First-principles data

Crystal & Space group & System & Theory & Remark & Result & measured \\
\hline
copper(II) sulphide (CuS) & P-3m1, trigonal & - & GGA-PBEsol & - & smallest principal value of the phonon-limited resistivity tensor at 300 K 25.15 μΩ-cm; maximum-to-minimum directional resistivity ratio 1.85; resistivity due to phonon scattering at 77 K, calculated with Ziman's formula 5.03 μΩ-cm; phonon-limited (1/ρ)(dρ/dT) at T = 300 K 0.37 % per K; electron momentum relaxation time at 300 K (Drude model) 11.8 fs; plasma frequency (PBEsol) 3.73 eV & CuS (P63/mmc): plasma energy 4.02 eV (nanostructure, Drude fit) \\
YBiAl2O6 & Pmc21, orthorhombic & - & r²SCAN & - & crystallographic density D_x 7.08 g/cm^3; formation energy with respect to competing phases 50 meV/atom; cohesion energy 6.00 eV per atom & - \\
Bi2ThO3S2 & P4/nmm, tetragonal & - & r²SCAN+rVV10 & - & crystallographic density D_x 8.30 g/cm^3; formation energy with respect to competing phases 16 meV/atom; cohesion energy 5.34 eV per atom & - \\
NbBeGa2 & I4/mmm, tetragonal & - & r²SCAN with the coupling to phonons & - & Sommerfeld constant γ from r2SCAN 3.48 mJ/(mol K²) & - \\
mercuric cyanamide (HgCN2) & P21/c, monoclinic & - & r²SCAN+rVV10 & - & formation energy per atom 0.42 eV per atom & HgCN2 (phase not stated): formation enthalpy 276 kJ/mol (298 K) \\
U2ReOs2 & Cmcm, orthorhombic & spin polarisation off & r²SCAN & - & formation energy per atom -0.08 eV per atom & - \\
Al2PSb & R3m, rhombohedral & pressure: 2 GPa & HSE & - & theoretical smallest direct gap 1.131 eV & - \\
AlBNP & P3m1, trigonal & pressure: 8 GPa & PET-OMat-S+D3(BJ) (machine-learned potential) & - & mean atomic volume 10.9 A^3/atom & - \\
YbAlF5 & C2/c, monoclinic & - & r²SCAN & - & formation energy per atom -3.92 eV per atom & - \\
In3TeSeS & Cm, monoclinic & two-dimensional (2D) nanosheet, 1-layer slab & r²SCAN+D3(BJ)-ATM & - & theoretical energy band gap 1.90 eV & - \\
Y3Pd2Pt4In3 & P-3m1, trigonal & - & GGA-PBEsol & - & mean atomic volume 18.8 A^3/atom & - \\
lithium phosphorodifluoridate (LiPO2F2) & P-421m, tetragonal & - & rev-vdW-DF2 & - & theoretical ΔE (lowest direct gap − fundamental gap, free-standing 1L) 0.12 eV; ionisation energy of a free-standing layer 8.34 eV; vacuum level offset ΔE_vac between the two sides of an isolated layer 0.00 eV; theoretical E_g(monolayer) − E_g(bulk) 0.19 eV; areal magnetization of an isolated monolayer 0 μB per nm² & - \\
elpasolite Cs2NaYI6 & - & - & r²SCAN & - & mean atomic volume 46.1 A^3/atom & - \\
TaNS & Pmmn, orthorhombic & - & r²SCAN+rVV10 & - & crystallographic density D_x 7.26 g/cm^3; cohesion energy 6.60 eV per atom & - \\
Rb2BaO2 & P-3m1 & - & HSE & - & theoretical energy band gap 2.41 eV & - \\
RbVCrO6 & Imma & - & PBE+rVV10L & - & theoretical smallest direct gap 1.001 eV & - \\
FeB-type lanthanum monosilicide & - & - & r²SCAN & - & formation energy per atom -0.79 eV per atom & formation enthalpy -130 kJ/mol (298 K) \\
MgGeS3 & R-3 & - & GGA-PBEsol & - & conduction-band effective mass 0.47 mₑ & - \\
Pb5SnSe6 & C2/m, monoclinic & - & r²SCAN & - & mean atomic volume 29.1 A^3/atom & - \\
Heusler Pd2ZrAl & Fm-3m, cubic & - & the RPA on formation and cohesion (on PBEsol's orbitals) & from hcp Zr & E_f (RPA) -0.84 eV per atom & - \\
Sn4P3S(310) slab & Pm-3m, cubic & - & GGA-PBEsol & - & surface energy γ 0.52 J/m² & - \\
Ge3C & P3m1 & - & GGA-PBE & - & mean atomic volume 17.8 A^3/atom & - \\
AgCuF3 & C2/c & - & r²SCAN & - & largest atomic magnetic moment 0.74 Bohr magnetons; magnetization 0.00 T & - \\
Ti2NbN3 & I4/mmm, tetragonal & - & PET-OMat-S (machine-learned potential) & - & lowest zone-center optical phonon frequency (negative if imaginary) -120.0 1/cm & - \\
ThSi2As4 & Cccm, orthorhombic & - & r²SCAN & - & formation energy per atom -0.52 eV per atom & - \\
Tl4(BO3)Cl & Amm2, orthorhombic & - & r²SCAN & - & theoretical energy band gap 1.64 eV & - \\
CsTlO2 & R-3m & - & r²SCAN+rVV10 & - & crystallographic density D_x 8.52 g/cm^3; formation energy with respect to competing phases 5 meV/atom; cohesion energy 3.35 eV per atom & - \\
GaP, doped with 10^17.24 cm⁻³ Zn, grown at 710 °C with anion share 0.5 & - & - & HSE (33% exact exchange) defect energies in mass action & - & decimal logarithm of the hole number density per cubic centimetre 17.20; dopant chemical potential relative to saturation -0.568 eV & - \\
ScAlN2 & R3m, rhombohedral & - & PET-OMAD-S (machine-learned potential) & - & formation energy per atom -1.50 eV per atom & - \\
hcp Hf & P63/mmc & +2.25% shear strain between [1-100] and [11-20] & GGA-PBEsol & - & mean nearest-neighbour (NN) spacing 3.089 angstrom; min. Hf–1NN distance 3.089 angstrom; distance from hafnium to the furthest atom in its first coordination sphere 3.190 angstrom & - \\
Ca2OF2 & P-3m1 & temperature: 300 & self-consistent phonons (a learned potential corrected by r²SCAN, on DFT's structure as the potential relaxed it when warm) & - & lowest static phonon frequency in the supercell at 300 K (SCPH, r2SCAN-corrected potential) 56 1/cm; lowest cell-doubling ω_static (SCPH, 300 K, r2SCAN-corrected MLP) 103 1/cm; static ω(Γ) of the lowest optical branch at T = 300 K (SCPH, ML potential corrected to r2SCAN) 153 1/cm; SCPH anharmonicity parameter σ at T = 300 K with an interatomic potential corrected to the r2SCAN level 0.26; SCPH atomic volume at 300 K using an r2SCAN-corrected potential 13.86 A^3/atom; vibrational free energy at 300 K from SCPH with an r2SCAN-corrected potential 20.1 meV/atom & - \\
CdAl2SeS3 & P21 & - & r²SCAN & - & formation energy per atom -1.11 eV per atom & - \\